Computed values

When Pm-3m ThTe(110) on P63/mmc Ti2AlN(0001) is calculated with r2SCAN+rVV10, the interface separation energy is 2.72 J m⁻², the shortest interatomic distance across the interface is 2.81 angstrom and the ΔΦ (ThTe relative to Ti<sub>2</sub>AlN) is -2.24 eV.
When Ag<sub>4</sub>ZnGa<sub>5</sub> (C2/m) is calculated with r2SCAN, the width of the hyperbolic region is 0.00 eV and the mean imaginary dielectric constant ε₂ due to interband transitions at wavelengths of 800 to 2500 nm is 63.
We ran HSE06+D3 on YLuH2ClI3 (P3m1) (2 + 2 superlattice) and found that its volume is 24.9 Å^3/atom.
When BaMgAlSi<sub>2</sub> (I-4m2) is calculated with r2SCAN, the stiffness coefficient c<sub>11</sub> is 116 GPa, the stiffness coefficient c<sub>12</sub> is 28.5 GPa, the stiffness coefficient c<sub>13</sub> is 38.0 GPa, the stiffness coefficient c<sub>33</sub> is 61.2 GPa, the stiffness coefficient c<sub>44</sub> is 39.2 GPa and the stiffness coefficient c<sub>66</sub> is 50.7 GPa.
We ran r2SCAN+rVV10 on defect chalcopyrite ZnAl<sub>2</sub>Te<sub>4</sub> (at a temperature of 600 K) and found that its 3rd-order/2nd-order force ratio in percent for thermal displacements with classical statistics is 26, its 100 × τ<sub>4ph</sub>⁻¹/τ<sub>total</sub>⁻¹ for heat-carrying modes is 15 and its percentage of lattice thermal conductivity from wave-like tunnelling is 2.
We ran r2SCAN+rVV10 on non-crystalline Si<sub>0.65</sub>Ba<sub>0.35</sub>O<sub>x</sub>N<sub>y</sub> (N/(N+O) = 0.55) (remark: a learned potential made the glass; this method failed its lab check; its conductivities tend to be low) and found that its Allen-Feldman thermal conductivity at 300 K is 0.583 W/(m K) and its thermal diffusivity coefficient at 300 K is 0.328 mm²/s.
When MgCd3O4 (P-43m) is calculated with MACE-MPA-0 (machine-learned potential), the frequency of the lowest Γ-point optical mode (negative values denote imaginary frequencies) is 77.59 cm^-1.
We ran r2SCAN on CuCoIrS<sub>4</sub> (Imma) and found that its DOS at the Fermi level (SOC included) is 0.56 per eV per atom and its SOC-corrected cohesive energy is 4.31 eV/atom.
When LiGaCr<sub>4</sub>Se<sub>8</sub> (F-43m) is calculated with HSE06, the calculated smallest direct gap is 0.88 eV.
When D019 Zr<sub>3</sub>Al is calculated with r2SCAN, the avg. Bader vol. (Zr) is 20.2 Å³ and the avg. Bader vol. (Al) is 23.6 Å³.
We ran r2SCAN on NbRhZn (P-62m) and found that its stiffness coefficient c<sub>11</sub> is 312 GPa, its stiffness coefficient c<sub>12</sub> is 170 GPa, its stiffness coefficient c<sub>13</sub> is 140 GPa, its stiffness coefficient c<sub>33</sub> is 268 GPa and its stiffness coefficient c<sub>44</sub> is 47.2 GPa.
We ran r2SCAN+U on CoF<sub>3</sub> (C2/c) and found that its volume is 12.0 Å^3/atom. In experiments on CoF3 (R-3c), the volume is 12.09 Å³/atom (diffraction).
We ran r2SCAN+SOC on Ag4TiTe4 (I-42m) and found that its r²SCAN bandgap including SOC is 1.02 eV.
When the (100) surface of BaCuAlSi<sub>2</sub> (I-4m2) (4.3-Å-thick slab) is calculated with vdW-DF3-opt1 (remark: doubtful: it includes the strain energy of another functional's geometry), the surface formation energy is 0.96 J m⁻².
We ran r2SCAN+D3(BJ)-ATM on ZrMo<sub>2</sub>O<sub>8</sub> (Pmn2<sub>1</sub>) and found that its frequency of the lowest Γ-point optical mode (negative values denote imaginary frequencies) is 26.66 cm^-1, its direction-averaged optical dielectric constant is 3.474 and its n<sub>∞</sub> (orientational average) is 1.864.
We ran r2SCAN on Sc<sub>4</sub>HfN<sub>4</sub> (I4/m) and found that its interband imaginary permittivity ε″ at 0.5 eV is 35, its interband imaginary permittivity ε″ at 0.75 eV is 17, its interband imaginary permittivity ε″ at 1 eV is 13, its interband imaginary permittivity ε″ at 1.25 eV is 12, its interband imaginary permittivity ε″ at 1.5 eV is 16 and its interband imaginary permittivity ε″ at 2 eV is 7.4.